Computed values

DFT-r2SCAN run on ordered Mg0.5Hg0.5SiAs2 (space group I-4, #82) finished: bulk modulus B = 67 GPa
DFT-r2SCAN run on NiRh4 (space group R-3m, #166) finished: bulk modulus B = 262 GPa
r2SCAN+rVV10 run on BiCuO2 (space group P21/m) finished: bulk modulus B = 56 GPa
DFT-r2SCAN run on Nb6VCu (space group I4/mmm, #139) finished: bulk modulus B = 169 GPa
vdW-DF2 run on RuAl2 (space group Fddd) finished: bulk modulus B = 147 GPa
DFT-r2SCAN run on Li2MgSiTe3Se (space group Pc) finished: bulk modulus B = 29 GPa
r2SCAN+U run on KNiAsO4 (space group R-3, #148) finished: bulk modulus B = 69 GPa
EAM (force field) run on Co2Ni4Cu3Pt (space group C2, #5) finished: bulk modulus B = 174 GPa
DFT-r2SCAN run on ordered Mg0.25Zn0.75Zr (space group P4/mmm, #123) finished: bulk modulus B = 101 GPa
DFT-r2SCAN run on BiZr3Te2 (space group P-62m) finished: bulk modulus B = 95 GPa
DFT-r2SCAN run on Ti4Rh7Ge6 (space group Im-3m, #229) finished: bulk modulus B = 193 GPa
DFT-r2SCAN run on Sc4Pd7Ga6 (space group Im-3m, #229) finished: bulk modulus B = 128 GPa
DFT-r2SCAN run on Ca2CdP2 (space group Cmc21, #36) finished: bulk modulus B = 53 GPa
r2SCAN+U run on CuO (space group P4/mbm) finished: bulk modulus B = 169 GPa
PET-MAD-S 1.6 (machine-learned potential) run on IrGa2 (space group Fm-3m, #225) finished: bulk modulus B = 140 GPa
DFT-r2SCAN run on Co2Nb9S6 (space group P-62m, #189) finished: bulk modulus B = 122 GPa
DFT-r2SCAN run on Sc4Cu2AuZn (space group R-3m, #166) finished: bulk modulus B = 96 GPa
PET-OMat-S (machine-learned potential) run on Cr3Te2Se2 (space group C2/m) finished: bulk modulus B = 44 GPa
DFT-r2SCAN run on ZrAuAl (space group F-43m, #216) finished: bulk modulus B = 128 GPa
DFT-PBEsol run on NbPdSi (space group P63/mmc, #194) finished: bulk modulus B = 206 GPa
vdW-DF-cx run on cubic scandium(III) fluoride finished: bulk modulus B = 93 GPa [experiment: bulk modulus 61 GPa (290 K, neutron powder diffraction)]
DFT-r2SCAN run on YFe4Ga8 (space group I4/mmm, #139) finished: bulk modulus B = 107 GPa
DFT-r2SCAN run on Mg2TeO5 (space group C2/c, #15) finished: bulk modulus B = 140 GPa
r2SCAN+rVV10 run on Hf2Ti2N3 (space group C2/m) finished: bulk modulus B = 236 GPa
DFT-r2SCAN run on LiVRuSi (space group P4/nmm, #129) finished: bulk modulus B = 78 GPa
MACE-MPA-0 (machine-learned potential) run on Ti3Ru (space group Cmcm) finished: bulk modulus B = 150 GPa
PET-MAD-S 1.6 (machine-learned potential) run on SrGaAlS4 (space group P4/nbm, #125) finished: bulk modulus B = 39 GPa
PET-OMAD-S (machine-learned potential) run on Rb2SnZn2Te4 (space group C2/m, #12) finished: bulk modulus B = 22 GPa
DFT-r2SCAN run on AgInTeS4 (space group Imma) finished: bulk modulus B = 65 GPa
DFT-r2SCAN run on Sc6MgAg5 (space group Immm, #71) finished: bulk modulus B = 81 GPa
DFT-r2SCAN run on Cu3Nb2O8 (space group P-1, #2) finished: bulk modulus B = 62 GPa
DFT-r2SCAN run on Ca2Co2GaC (space group Immm, #71) finished: bulk modulus B = 78 GPa